Calculated properties

Compound & Space group & System & Method & Remark & Highest Γ-point phonon frequency [cm-1] & measured \\
\hline
Ti$_2$FeN & R$\bar{3}$m, No. 166 & - & MACE-MPA-0 (machine-learned potential) & doubtful: it relaxed to a cell whose proportions differ from the given one's by over 8%; without LO-TO splitting & 414 & - \\
MgInBr$_2$Cl & P4/mmm, No. 123 & +2% strain applied along the [110] axis & DFT-LDA & without LO-TO splitting & 374 & - \\
TiOs$_2$Ge & Fm$\bar{3}$m, No. 225 & - & PET-MAD-S 1.6 (machine-learned potential) & without LO-TO splitting & 249 & - \\
half-Heusler TaCoSn & F-43m & - & r²SCAN & without LO-TO splitting & 261 & - \\
Bi$_2$O$_2$(SO$_3$) & P1, No. 1 & - & r²SCAN & without LO-TO splitting & 1013 & - \\
MnP-type ZrTe & - & - & r²SCAN & without LO-TO splitting & 207 & - \\
Cs$_3$SbS$_3$ & P2$_1$3, No. 198 & - & r²SCAN+rVV10 & without LO-TO splitting & 340 & - \\
Sc$_5$Al$_3$ & I4/mmm, No. 139 & - & PET-OMat-S (machine-learned potential) & without LO-TO splitting & 283 & - \\
Ca2ZnO3 & Immm & on the lattice of Sr2ZnO3 & SevenNet-l3i5 (machine-learned potential) & without LO-TO splitting & 503 & - \\
ScAgPdIn & F$\bar{4}$3m, No. 216 & - & r²SCAN & without LO-TO splitting & 205 & - \\
PbCl$_4$ & I$\bar{4}$2m, No. 121 & - & vdW-DF-cx & without LO-TO splitting & 328 & - \\
La$_4$TiPS$_2$ & P2/m, No. 10 & - & PET-OMat-S (machine-learned potential) & without LO-TO splitting & 258 & - \\
IAtCl2 & P-1 & - & HSE06+D3(BJ) & without LO-TO splitting & 291 & - \\
Bi2TeSe2 & R3m & - & r²SCAN+rVV10 & without LO-TO splitting & 169 & Bi2TeSe2 (rhombohedral tetradymite-type, R-3m): highest zone-centre phonon 159 cm⁻¹ (300 K, polarised micro-Raman) \\
MgSc$_2$HfN$_4$ & P2/m, No. 10 & +2% strain applied along the [100] axis & GGA-PBEsol & without LO-TO splitting & 661 & - \\
o-YMnO$_3$ & - & - & r²SCAN+U & without LO-TO splitting & 626 & highest zone-centre phonon 617.3 cm⁻¹ (powder, polarized micro-Raman at room temperature) \\
HfIr$_2$Ga & I4/mmm, No. 139 & -0.8% (001) biaxial strain & r²SCAN & without LO-TO splitting & 202 & - \\
Ag$_2$RuO$_2$F$_4$ & C2/m, No. 12 & - & r²SCAN+rVV10 & has imaginary modes; without LO-TO splitting & 830 & - \\
MgPbSe$_2$ & P4/mmm, No. 123 & - & BEEF-vdW & without LO-TO splitting & 128 & - \\
Pb$_3$SnSTe$_3$ & R3m, No. 160 & under uniaxial strain of +2% in the [0001] direction, other dimensions fixed & GGA-PBEsol & without LO-TO splitting & 178 & - \\
anti-ThCr2Si2-type Gd$_2$BiO$_2$ & - & - & r²SCAN & without LO-TO splitting & 508 & - \\
V$_5$Ge$_3$B & P6$_3$/mcm, No. 193 & - & r²SCAN & without LO-TO splitting & 622 & - \\
AlB2-type TiB$_2$ & - & (10$\bar{1}$0) plane strained biaxially by +2.4%, remaining dimensions unchanged & HSEsol & without LO-TO splitting & 916 & - \\
GeS$_2$ & I$\bar{4}$2d, No. 122 & (001) plane strained biaxially by +3%, remaining dimensions unchanged & HISS & without LO-TO splitting & 421 & - \\
CoZrF$_6$ & R$\bar{3}$, No. 148 & - & SevenNet-l3i5 (machine-learned potential) & doubtful; without LO-TO splitting & 647 & - \\
RbNiBr$_3$ & P6$_3$/mmc, No. 194 & - & r²SCAN+U+rVV10 & without LO-TO splitting & 226 & - \\
Cu$_2$MgSiS$_4$ & Pmn2$_1$, No. 31 & - & r²SCANh & without LO-TO splitting & 527 & - \\
NbRhCu & I4mm, No. 107 & - & PET-OMat-S (machine-learned potential) & without LO-TO splitting & 223 & - \\
TiN & F-43m & - & r²SCAN & without LO-TO splitting & 562 & - \\
MgAu$_3$B & Amm2, No. 38 & - & MACE-MPA-0 (machine-learned potential) & without LO-TO splitting & 462 & - \\
TiRu3 & P63/mmc & on the lattice of MoRu3 & MACE-MPA-0 (machine-learned potential) & without LO-TO splitting & 173 & - \\
Au3Ag2 & C2/m & -1.2% biaxial strain in the (001) plane & SevenNet-l3i5 (machine-learned potential) & without LO-TO splitting & 143 & - \\